Values from experiment

composition, source, unit cell volume [Å³]
"HgPd (FeSi type (B20), P213, 8 atoms per cell)", lab-measured, 142.2
"MnBr2 (CdCl2 type, R-3m, Z = 3, with about 0.01 mol% LiBr, hexagonal axes, X-ray powder diffraction)", lab-measured, 244.7
"LaVO3 (Pm-3m, 5 atoms per cell, diffraction)", lab-measured, 59.78
"C4H7O3S (P-1, 30 atoms per cell, 120 K, diffraction)", lab-measured, 277.6